Computed values

SrCd2YTe4 [No. 10] was studied in AM05, where its DOS within ~0.2 eV of E_F equals 0.515 states/eV per atom.
V6PdSb [Pm-3] was studied in r²SCAN, where its total magnetic moment per atom equals 0.00 μB/atom.
Within r2SCAN with HSE06 band edges, the point defect H_i in Ba3Te2O9 [No. 194] is found to have an emission FWHM at 300 K for hole capture in charge state -1 of 0.63 eV.
Within HSE06, TaBO4 [I41/amd] is found to have a volume of 8.8 Å³/atom. When TaBO4 (I41/amd) is measured, the volume is 8.82 Å³/atom (diffraction).
tetragonal BaTiO3(110) grown on Sb2TeSe2(0001) was studied in r2SCAN+rVV10, where its ideal work of separation (W_sep) equals 0.32 J/m2 and its closest atomic contact across the interface equals 2.95 Å.
Within r²SCAN, TaRh3Zn2 [No. 65] is found to have a stiffness coefficient c44 of 106 GPa, a stiffness coefficient c55 of 101 GPa and a stiffness coefficient c66 of 43.2 GPa.
Within r2SCAN+U, InW3O9 [P6mm] is found to have a theoretical E_gap of 0.00 eV.
Within HSE06, HoAs [Fm-3m] is found to have an intrinsic Seebeck coefficient at 300 K of -6 μV K⁻¹, an intrinsic Seebeck coefficient at 600 K of -10 μV K⁻¹ and an intrinsic Seebeck coefficient at 900 K of -14 μV K⁻¹.
Ba2LaCu2NbO8 [No. 140] was studied in r²SCAN (remark: has imaginary modes; without LO-TO splitting), where its highest-frequency Γ mode without LO–TO splitting equals 856 cm^-1.
Within r2SCAN+rVV10 shifted to the HSE06 gap, BaAg2GeSe2S2 [No. 42] is found to have a long-wavelength refractive index of 2.53, a clamped-ion dielectric permittivity ε(∞) of 6.42, a RI at 589 nm of 2.75, a long-wavelength refractive-index anisotropy of 0.226, a Δn at 589 nm of 0.294 and a direct absorption onset at α = 1 μm⁻¹ of 2.50 eV.
KGeF6 [No. 166] was studied in r²SCAN, where its total magnetic moment per atom equals 0.12 μB/atom.
Within r²SCAN, Hf2ZrTiN4 [Pmm2] is found to have a lattice constant a of 3.174 Å, a lattice parameter b of 4.482 Å, a lattice parameter c of 6.343 Å, a ρ of 10.16 g/cm^3 and a mean nearest-neighbour (NN) spacing of 2.218 Å.
Within r2SCAN+rVV10, In–Sn–Ga–Zn–O glass (21.1 at.% In, 11.1 at.% Sn, 3.4 at.% Ga, 2.7 at.% Zn and 61.7 at.% O) (remark: a learned potential made the glass) is found to have a mass density of 6.587 g/cm^3, a tensile modulus of 103.808 GPa, an average coordination number of the cations of 5.522, a mean bond distance of 2.101 Å and a formation energy per atom of -1.780 eV/atom.
PdNi3(110) surface [No. 123] (7.3 Å thick) was studied in r²SCAN, where its total magnetic moment per atom equals 0.66 μB/atom.
Fe3GaAs [No. 187] was studied in r²SCAN, where its magnitude of C_Q(As) equals 11.3 MHz and its highest nuclear quadrupole resonance frequency of arsenic equals 5.65 MHz.
LaNiSi [P21/c] was studied in r²SCAN, where its Fermi-level DOS projected onto La 5d orbitals (per eV per La atom) equals 0.94, its Fermi-level DOS projected onto La 4f orbitals (per eV per La atom) equals 0.095, its Fermi-level DOS projected onto Ni 3d orbitals (per eV per Ni atom) equals 0.47 and its Fermi-level DOS projected onto Si 3p orbitals (per eV per Si atom) equals 0.38.
NiFe(PO4)2 [No. 146] was studied in r²SCAN, where its distance between the nearest phosphorus and oxygen atoms equals 1.51 Å, its distance between the nearest iron and oxygen atoms equals 1.86 Å and its distance between the nearest nickel and oxygen atoms equals 1.86 Å.
InAsO3(001) surface [No. 62] was studied in r2SCAN+rVV10, where its surface semilocal IP equals 6.10 eV and its surface semilocal EA equals 3.48 eV.
Within HSE06, Y6TaO12 [R-3] is found to have a largest sphere-integrated O moment magnitude of 0.45 μB.
Within r2SCAN+rVV10 with HSE06 band edges, Fm-3m Rh(110) on P-4m2 CdZnTe2(100) [zincblende (110)] (remark: this method failed a lab check: a barrier's change between two metals on one substrate) is found to have a Schottky barrier Φ_n of 0.57 eV and a Schottky barrier Φ_p of 0.96 eV.
Within r²SCAN, ordered In0.8Ga0.2P0.4Sb0.6 [No. 160] (biaxially strained by +1% in the (0001) plane) is found to have a wavenumber of the lowest-lying optical phonon at the Brillouin zone centre (negative if imaginary) of 28.86 cm^-1.
Within revPBE, Mg7Si4O14(OH)2 [No. 5] (remark: in the model cell's axes, which needn't be the real crystal's) is found to have a single-crystal elastic constant C11 of 214 GPa, a single-crystal elastic constant C12 of 52.2 GPa, a single-crystal elastic constant C13 of 71.1 GPa, a single-crystal elastic constant C33 of 242 GPa, a single-crystal elastic constant C44 of 73.9 GPa and a single-crystal elastic constant C66 of 69.9 GPa.
CaAg7Zn5 [No. 44] was studied in r²SCAN, where its Fermi-level DOS projected onto Ca 3d orbitals (per eV per Ca atom) equals 0.45, its Fermi-level DOS projected onto Ag 4d orbitals (per eV per Ag atom) equals 0.037 and its Fermi-level DOS projected onto Zn 3d orbitals (per eV per Zn atom) equals 0.006.
In0.4375Al0.5625As/In0.875Ga0.125As0.5P0.5 on InP(110) was studied in HSE06+SOC, where its band offset CBM(In0.875Ga0.125As0.5P0.5) − CBM(In0.4375Al0.5625As) equals -0.481 eV, its band offset VBM(In0.4375Al0.5625As) − VBM(In0.875Ga0.125As0.5P0.5) equals -0.127 eV, its theoretical band gap of In0.4375Al0.5625As equals 1.497 eV and its theoretical band gap of In0.875Ga0.125As0.5P0.5 equals 0.889 eV.